First-principles data

Task: estimate the r2SCAN result for SrRu2Ge2 [I4/mmm, no. 139].
Answer: resistivity times mean free path, ρλ (along c) 28.37 10⁻¹⁶ Ω m²

In experiments on Zr5Pb3 (P63/mcm), the formation enthalpy is -404.8 kJ/mol (high-temperature direct synthesis calorimetry).
Q: What does r2SCAN give for Zr5Pb3 [P6_3/mcm, no. 193]?
A: The energy of formation is -0.38 eV per atom.

Q: What does r²SCAN+rVV10 with HSE06 band edges give for As vacancy in Rb2Zn2AsP [P-6m2] (in the growth that favours it most)?
A: The formation energy with Fermi level at valence band top (charge +2) is 1.92 eV, the formation energy with Fermi level at valence band top (charge +1) is 1.52 eV, the formation energy with Fermi level at valence band top (charge -1) is 3.24 eV and the formation energy with Fermi level at valence band top (charge -2) is 4.50 eV.

Q: What does r²SCAN+rVV10 give for C11H11BrN2O2S [P-1, no. 2]?
A: The calculated band gap is 3.05 eV.